According to r²SCAN, AgInNi2 (Fm-3m) has an E_f of 0.02 eV/atom.

At the r²SCAN level, BiIMnSe2 (C2/m) shows a density of 6.47 g/cc, a ΔE vs. competing phases of 11 meV per atom and an atomisation energy per atom of 3.02 eV/atom.

According to PBE, F7Gd2Na (P21) has a maximum local moment m_max of 6.82 μB, a magnetic polarization J of 0.00 T and a magnetic energy difference ΔE = E_other − E_FM (lowest-energy other order) of 0.0 meV per magnetic atom.

At the PBEsol level, Cu2FeS4Sn (Fmm2) shows a largest local magnetic moment (spin contribution) of 2.976 μB.

According to PET-OMAD, quasi-harmonic to first order (on a structure that the potential relaxed and DFT didn't), Ca2Cu2PdZn4 (C2/m) has an orientationally averaged coefficient of linear thermal expansion α at 300 K from a machine-learned interatomic potential of 12.6 ppm/°C, an average linear CTE (300–1000 K, MLIP) of 13.0 ppm/°C and a Grüneisen γ (300 K, ML potential) of 1.19.

According to PET-OMat-S+D3(BJ) (machine-learned potential), Al-site Ti in Al2N3Y (P-3m1) (1 in 8) has an energy of substitution of -0.89 eV.

According to r²SCAN, Cs2F6LiTl (Fm-3m) has a density of 5.83 g/cc, a ΔE vs. competing phases of 19 meV per atom and an atomisation energy per atom of 3.71 eV/atom.

According to r²SCAN, RbAu (I41/amd) has an E_f of -0.32 eV/atom.

At the PBEsol level, AgCsPo (P4/nmm) shows a net magnetization of 0.00 Bohr magnetons per atom.

According to r²SCAN, Ac2CsCuS4 (Cmcm) has a mean atomic volume of 29.5 Å3/atom.

According to r²SCAN, the (0001) surface of α-Al2O3 (R-3c) has a VBM depth below vacuum of 6.63 eV.

According to PBE, NiSi (P63/mmc) has a density of 5.60 g/cc, a ΔE vs. competing phases of 95 meV per atom, an atomisation energy per atom of 5.07 eV/atom and a N(E_F) of 0.43 per eV per atom. Measurements on NiSi (Pnma) find a density of 5.927 g/cm³ (X-ray).

At the HSE06 level, B2 OSr shows a computed smallest direct band-gap energy E_g,dir of 4.39 eV. In experiments on OSr (NaCl type, Fm-3m), the smallest direct gap is 5.79 eV (single crystal, 2 K, direct gap at X point).

At the r2SCAN+rVV10 level, CdPbPo2 (R-3m) shows a bulk modulus B_0 of 47 GPa.

According to PBEsol, WP (P-6m2) has a mean atomic volume of 14.3 Å3/atom. In the lab, WP (Pnma) shows a volume of 14.39 Å³/atom (diffraction).

At the r²SCAN level, Fe3VZr2 (P63/mmc) shows an E_f of -0.14 eV/atom.

According to HSE06, C2Na2O5 (C2) has a computed smallest direct band-gap energy E_g,dir of 7.11 eV and a density of 2.27 g/cc.

According to PBEsol, Be2Ca2N4Zr (P21/c) (compare: mixture) has a volume calculated with the PBEsol functional of 11.36 Å3/atom and a formation energy calculated with the PBEsol functional of -1.345 eV/atom.

At the r2SCAN+rVV10 level, BC3 (R-3m) shows a density of 1.93 g/cc, a ΔE vs. competing phases of 236 meV per atom and an atomisation energy per atom of 7.16 eV/atom.

At the r²SCAN level, Fe5Li3S8 (P-4) shows an E_f of -0.84 eV/atom.

At the r²SCAN level, CaBe3O4 (C2221) shows a computed E_g of 6.26 eV.

At the r²SCAN level, HfZrO2F4 (Imm2) shows a computed E_g of 5.24 eV.

At the r2SCAN+rVV10 level, BrClGe (Pnma) shows a net magnetization of 0.00 Bohr magnetons per atom.

At the r2SCAN+rVV10 level, Cl4Re (P2/c) shows a mean atomic volume of 24.5 Å3/atom.